Q: What does HSE06 give for CuIn (P6$_3$/mmc) (at 20 GPa)?
A: The lowest optical phonon at the zone centre (negative if imaginary) is 138.0 cm⁻¹.

Q: What does r2SCAN+rVV10 give for C30H10Eu4O26 (P-1)?
A: The other spins edge below the valence band top is 0.03 eV and the other spins edge above the conduction band bottom is 2.61 eV.

Task: estimate the r2SCAN result for Au$_2$Na$_6$O (Fm$\bar{3}$m).
Answer: interband ε2 (3 eV) 5.3 and interband ε2 (5 eV) 2.4

Task: estimate the r2SCAN+rVV10 with HSE06 band edges result for a tetragonal tungsten trioxide (001)/tetragonal barium peroxide (001) stack.
Answer: valence offset (film less substrate) -1.28 eV and conduction offset (film less substrate) -3.47 eV

Task: estimate the r2SCAN result for SrAgSn (Imm2).
Answer: interband ε2 (0.5 eV) 15, interband ε2 (0.75 eV) 5.0, interband ε2 (1 eV) 5.2, interband ε2 (1.25 eV) 9.5, interband ε2 (1.5 eV) 11 and interband ε2 (2 eV) 23

Q: What does r2SCAN + SOC give for mobile electrons in anti-bixbyite zinc nitride (remark: The undoped crystal's own electrons and holes change the coefficient by 10 μV/K or more up to 10¹⁸ per cm³ at 600 K and up to 10¹⁹ at 900 K, and the second set's often at heavier doping and lower temperature too. Those values hang on the gap, and on giving electrons and holes the same relaxation time. r2SCAN usually makes a gap too narrow. HSE06 gives these bands a gap of 0.93 eV)?
A: The Seebeck coefficient at 300 K (doping 1e+18 per cm³) is -100 μV/K and the Seebeck coefficient at 300 K (doping 1e+19 per cm³) is -43 μV/K.

Task: estimate the PBEsol result for PbFe$_7$ (I4/mmm).
Answer: net magnetic moment 2.0 μB per atom

Task: estimate the r2SCAN result for AgPd$_{12}$Zr$_3$ (P4/mmm).
Answer: absorption of a small sphere in water (400 to 700 nm) 9.4 μm²/μm³ and absorption of a small sphere in water (700 to 1350 nm) 3.2 μm²/μm³

Task: estimate the r2SCAN result for PdRhYGe$_2$ (I$\bar{4}$m2).
Answer: elastic constant (C11) 185 GPa, elastic constant (C12) 81.2 GPa, elastic constant (C13) 119 GPa, elastic constant (C33) 207 GPa, elastic constant (C44) 58.3 GPa and elastic constant (C66) 36.7 GPa

Q: What does r2SCAN+rVV10 give for MnTa4S10 (R3m)?
A: The volume is 19 Å³ per atom.

Q: What does r2SCAN give for copper bismuth oxide (I4/mmm)?
A: The calculated least direct gap is 0.52 eV and the calculated band gap with spin-orbit coupling is 0.26 eV.
In the lab, Bi2CuO4 (phase not stated) shows a band gap of 1.5 eV (photocathode material).

Task: estimate the MACE-MPA-0 (a learned potential that was trained on PBE), at its own relaxed structure and not DFT's result for hexagonal niobium diboride.
Answer: volume 10 Å³ per atom

Q: What does HSE06 give for a substitutional nitrogen impurity at the sulfur site in chalcopyrite silver indium sulfide?
A: The transition level above valence band (+1/0) is 0.11 eV, the transition level below conduction band (+1/0) is 1.42 eV, the transition level above valence band (0/-1) is 0.67 eV and the transition level below conduction band (0/-1) is 0.85 eV.

Task: estimate the DSH result for Al2AsSb (Pmn21) (at 3 GPa).
Answer: calculated smallest direct gap 1.401 eV

Q: What does r2SCAN + SOC give for SnCa$_3$H$_2$ (Cmcm) (remark: The undoped crystal's own electrons and holes change the coefficient by 10 μV/K or more up to 10¹⁹ per cm³ at 600 K and up to 10²⁰ at 900 K, and the second set's often at heavier doping and lower temperature too. Those values, of which some even have their sign reversed, hang on the gap, and on giving electrons and holes the same relaxation time. r2SCAN usually makes a gap too narrow. HSE06 gives these bands a gap of 0.51 eV)?
A: The undoped Seebeck coefficient (c, 300 K) is -631 μV/K, the undoped Seebeck coefficient (c, 600 K) is -365 μV/K and the undoped Seebeck coefficient (c, 900 K) is -264 μV/K.

Q: What does r2SCAN give for MnAlCr2Se6 (R3)?
A: The resistivity times mean free path along worst axis is 151 ×10⁻¹⁶ Ω m² and the spin polarisation of current is 100 %.

Q: What does r2SCAN + SOC give for Cd$_2$TeSe (P3m1) (remark: The undoped crystal's own electrons and holes change the coefficient by 10 μV/K or more up to 10¹⁸ per cm³ at 600 K and up to 10¹⁹ at 900 K, and the second set's often at heavier doping and lower temperature too. Those values, of which some even have their sign reversed, hang on the gap, and on giving electrons and holes the same relaxation time. r2SCAN usually makes a gap too narrow. HSE06 gives these bands a gap of 0.78 eV)?
A: The undoped conductivity over relaxation time (300 K) is 0.00018 ×10¹⁸ per Ω m s, the undoped conductivity over relaxation time (600 K) is 0.036 ×10¹⁸ per Ω m s and the undoped conductivity over relaxation time (900 K) is 0.27 ×10¹⁸ per Ω m s.

Q: What does PET-OMat-S (machine-learned potential) give for SnGaO$_3$ (P$\bar{3}$1m)?
A: The shear modulus (Hill average) is 40.36 GPa, the Young's modulus (Hill average) is 106.1 GPa, the elastic constant C11 is 203.4 GPa, the elastic constant C12 is 76.53 GPa, the elastic constant C13 is 55.26 GPa and the elastic constant C33 is 115.9 GPa.

Q: What does PBEsol give for Tl$_2$TeI$_6$ (P2$_1$/c)?
A: The lattice constant a is 7.602 Å, the lattice constant b is 8.379 Å, the lattice constant c is 13.304 Å and the cell angle β is 124.12 degrees.
Experimentally, it has a = 7.765, b = 8.174, c = 13.756 Å (X-ray powder diffraction, on the paper's own axes).

Q: What does PBEsol with the coupling to phonons give for BaCaCd4 (P6/mmm)?
A: The Sommerfeld coefficient γ is 22.21 mJ/(mol K²).

Q: What does r2SCAN+U give for PuGaNa$_2$Br$_6$ (R3)?
A: The volume is 33 Å³ per atom.

Q: What does r2SCAN with HSE06 band edges give for interstitial H in B2AsP (P-4m2) (in the growth that favours it most)?
A: The formation energy with Fermi level in mid gap is 3.00 eV.

Q: What does PBEsol give for CuFe$_2$Zr$_3$ (Cmmm) (+2% biaxial strain in the (001) plane)?
A: The volume is 16 Å³ per atom.

Task: estimate the r2SCAN result for Pt$_{12}$ScY$_3$ (P4/mmm).
Answer: field gradient Vzz (Sc) -0.29 ×10²¹ V/m², field gradient's asymmetry (Sc) 0.00, quadrupole coupling size (Sc) 1.52 MHz and highest NQR line (Sc) 0.326 MHz

Q: What does HSE06+D3(BJ) give for C$_2$P$_2$O$_6$Te$_2$ (C2/c) (at 6 GPa)?
A: The volume is 11 Å³ per atom.

Q: What does HSE06 give for NpTlLiCl$_6$ (P$\bar{3}$1c)?
A: The calculated least direct gap is 3.06 eV.

Q: What does r2SCAN + SOC give for Ru$_5$CrSi$_4$ (P4/mmm)?
A: The magnetic anisotropy constant is 0.29 MJ/m³ and the magnetic anisotropy energy is 0.23 meV per magnetic atom.

Q: What does r2SCAN give for CaSrBaSeO$_6$ (F$\bar{4}$3m)?
A: The field gradient Vzz (Ba) is 0.00 ×10²¹ V/m², the field gradient Vzz (Sr) is 0.00 ×10²¹ V/m², the field gradient Vzz (Ca) is 0.00 ×10²¹ V/m², the field gradient Vzz (Se) is 0.00 ×10²¹ V/m², the field gradient Vzz (O) is 13.9 ×10²¹ V/m² and the field gradient's asymmetry (O) is 0.11.

Q: What does r2SCAN+U give for iron cobaltite (Imma)?
A: The bulk modulus is 186 GPa.

Q: What does HSE06 give for rhenium pentabromide (P$\bar{1}$)?
A: The calculated least direct gap is 0.28 eV.

Q: What does r2SCAN give for Ni$_{12}$Sc (I4/mmm)?
A: The plasma frequency is 4.04 eV, the rms Fermi velocity is 2.20 ×10⁵ m/s, the resistivity times mean free path is 9.96 ×10⁻¹⁶ Ω m², the lowest plasma frequency is 3.89 eV, the highest plasma frequency is 4.32 eV and the resistivity times mean free path along best axis is 8.61 ×10⁻¹⁶ Ω m².

Q: What does r2SCAN give for BiZr$_{16}$As$_{15}$ (Im$\bar{3}$m)?
A: The formation energy is -1.2 eV per atom.